Rb$_2$SnI$_2$Cl$_2$ (#139) by r2SCAN+rVV10 -> energy above hull (E$_{hull}$) 32 meV atom⁻¹, atomisation energy per atom 3.05 eV atom⁻¹, ρ 3.72 g/cm^3, formation energy with SOC -1.517 eV atom⁻¹
Sc$_5$ZnGa$_4$ (#123) by r2SCAN -> reflectance at 450 nm 54 %, reflectance at 550 nm 58 %, reflectance at 633 nm 59 %, reflectance at 650 nm 59 %
V$_3$RhGaTe$_8$ (#160) by HSE06 -> largest local magnetic moment (spin contribution) 1.157 Bohr magnetons
NiAs-type manganese monoselenide by r2SCAN -> G 33.2 GPa, Young's modulus 86.1 GPa, Poisson's ratio σ 0.29, ρ 5.63 g/cm^3, inverse volume compressibility 69.8 GPa, universal anisotropy 0.12; vs experimental value: MnSe (cubic, Fm-3m): density 5.45 g/cm³ (298 K)
C$_4$H$_6$S$_4$ (#14) by r2SCAN+rVV10 -> energy above hull (E$_{hull}$) 152 meV atom⁻¹, atomisation energy per atom 4.07 eV atom⁻¹, ρ 1.73 g/cm^3
BaCu$_2$S$_2$ (#70) by r2SCAN -> effective mass of electrons along the crystallographic c axis 0.42 m0, effective electron mass in the a direction 0.86 m0, electron effective mass along [010] 1.0 m0
RbAgGaF$_6$ (#5), (100)-oriented surface, 11.5 Å thick layer by r2SCAN (remark: doubtful: it includes the strain energy of another functional's geometry) -> surface energy σ 0.31 J m⁻²
WMoO6 (Amm2), Ta on Mo's site, in the growth that favours it most by r2SCAN with HSE06 band edges -> formation energy ΔE$_f$ with the Fermi level at the center of the bandgap 1.52 eV
Li3Cl2At (Imm2) by PET-MAD-S 1.6 (machine-learned potential) -> atomic volume 24.8 A^3/atom
ReB2-type ruthenium diboride, -1% [0001] uniaxial strain by HSE06 -> DOS near E$_F$ (about ±0.2 eV) 0.189 states/eV per atom, strain energy per atom 2.352 meV atom⁻¹, stress along the uniaxial loading direction (positive for tension) -9.026 GPa
BaSr2Si3O9 (P-1), holes by HSE06 + SOC -> thermopower at 900 K for a doping level of 1e+18 cm⁻³ 730 μV K⁻¹, thermopower at 900 K for a doping level of 1e+19 cm⁻³ 532 μV K⁻¹, thermopower at 900 K for a doping level of 1e+20 cm⁻³ 332 μV K⁻¹, thermopower at 900 K for a doping level of 1e+21 cm⁻³ 120 μV K⁻¹
Rh$_2$IrO$_6$ (#136) by r2SCAN -> average Bader volume per Rh atom 10.9 Å^3, average Bader volume per Ir atom 11.5 Å^3, average Bader volume per O atom 10.1 Å^3
V$_3$Fe$_5$ (#229) by r2SCAN + SOC -> orbital magnetic moment of vanadium with spins along the a axis -0.023 Bohr magnetons
C$_7$H$_5$Cl$_6$OSb (#11) by r2SCAN+rVV10 -> atomic volume 16.1 A^3/atom; vs experimental value: volume 16.57 Å³/atom (123 K, diffraction)
C$_4$H$_3$O$_2$N$_2$I (#4) by r2SCAN+rVV10 -> energy above hull (E$_{hull}$) 164 meV atom⁻¹, atomisation energy per atom 4.92 eV atom⁻¹, ρ 2.66 g/cm^3, formation energy with SOC -0.373 eV atom⁻¹
ordered In$_{0.75}$Al$_{0.25}$Sb (#121) by r2SCAN+rVV10 -> In 5s electron count per atom (filled states) 1.1, normalized first moment of the occupied In 5s projected density of states about the VBM -5.90 eV, In 5p electron count per atom (filled states) 1.8, Al 3p electron count per atom (filled states) 1.9, Sb 5s electron count per atom (filled states) 1.5, normalized first moment of the occupied Sb 5s projected density of states about the VBM -9.37 eV
L10 MnIr (#123), calculated at 600 K by r2SCAN (remark: metallic, and in good metals electrons carry most of the heat; by PBEsol, their part is 78 W/(m K) at 300 K; the lattice part leaves out scattering by electrons, so may be too high) -> a-axis lattice thermal conductivity 8.6 W/m-K, lattice thermal conductivity κ$_l$ in the b direction 8.6 W/m-K, phonon thermal conductivity parallel to c 6.9 W/m-K
Mg$_6$Sn$_2$Ge (#71), calculated at 300 K by r2SCAN -> κ$_{ph}$ 5.3 W/m-K, lattice contribution to thermal conductivity in the isotopically pure limit 5.5 W/m-K, lattice contribution to the thermal conductivity with 100 nm grains 3.4 W/m-K, thermal diffusivity α (lattice only) 3.3 mm²/s, isochoric heat capacity Cv 1.60 MJ/(m³ K), anharmonic phonon linewidth as a percentage of phonon frequency (weighted by heat capacity) 1.3
9R elemental sodium by r2SCAN (remark: metallic, and in good metals electrons carry most of the heat) -> K/G 2.77, longitudinal sound velocity 3.35 km/s, sound velocity v$_T$ (shear mode) 1.65 km/s, Debye-averaged speed of sound 1.86 km/s, characteristic Debye temperature Θ 165 K, amorphous limit of the lattice thermal conductivity 0.33 W/m-K; vs experimental value: Na (Im-3m): longitudinal speed of sound 3310 m/s (293 K), transverse speed of sound 1620 m/s, Debye temperature 152 K (roughly, from the low-temperature heat capacity, on a sample partly transformed to the h.c.p. phase)
TiFeIrGa (F-43m) by PBEsol -> atomic volume 13.0 A^3/atom
ordered GaP$_{0.5}$Sb$_{0.5}$ (#122) by HSE06 -> calculated band-gap energy 1.57 eV
Hg4ZnS5 (I-4m2), +1% uniaxial strain along [100] by optPBE-vdW -> lowest optical phonon frequency at Γ (imaginary shown as negative) 10.20 cm-1
rhombohedral graphite (carbon) by r2SCAN+rVV10 -> elastic compliance sum S$_{11}$ + S$_{12}$ at 0 K 0.79 1/TPa, elastic compliance S$_{13}$ at 0 K 0.09 1/TPa, elastic compliance S$_{33}$ at 0 K 25.5 1/TPa
P63/mmc Mg(0001) on Fd-3m PrMg2(111) by r2SCAN+rVV10 -> ideal work of separation 1.59 J m⁻², minimum atom–atom distance between film and substrate 3.07 Å, ΔΦ (Mg relative to PrMg$_2$) 0.611 eV
Na$_4$NpO$_2$(CO$_3$)$_3$ (#9) by r2SCAN+U -> spin splitting between the valence band edges 0.15 eV, opposite-spin conduction band edge above the CBM 0.32 eV
manganese(II) tantalate (MnTa$_2$O$_6$) (#136), calculated at 600 K by r2SCAN+U -> median MFP of heat-carrying phonons 8.1 nm, median v$_g$ (heat carriers) 2.8 km/s, thermal-conductivity-weighted median phonon lifetime 2.7 ps
RhSi on Ge(001) by r2SCAN -> interfacial energy γ 1.15 J m⁻²
CaScPt2Zn (I-4m2) by r2SCAN -> G 27.3 GPa, Young's modulus 74.9 GPa, Poisson's ratio σ 0.37, ρ 8.91 g/cm^3, inverse volume compressibility 95.6 GPa, universal anisotropy 0.84
tungsten(IV) selenide (WSe$_2$) (#187) by r2SCAN+rVV10 (remark: without LO-TO splitting) -> ω$_{max}$(Γ) 309 cm-1; vs experimental value: WSe2 (P63/mmc): highest zone-centre phonon 310 cm⁻¹ (resonant Raman scattering)
71ZnO–15GeO$_2$–14WO$_3$ glass (mol%) by r2SCAN+rVV10 (remark: a learned potential made the glass) -> 300 K min. thermal conductivity (Cahill-Pohl) 0.86 W/m-K, Cahill-Pohl minimum thermal conductivity at high temperature 0.95 W/m-K, longitudinal acoustic (LA) sound velocity v$_{LA}$ 4.56 km/s, transverse sound velocity 2.31 km/s
Ti$_4$Zn$_3$In (#123) by r2SCAN -> D(E$_F$) 0.35 per eV per atom
LaAlO3 (Imma) by MACE-MPA-0 (machine-learned potential) -> atomic volume 11.2 A^3/atom; vs experimental value: LaAlO3 (Pm-3m): volume 11.11 Å³/atom (diffraction)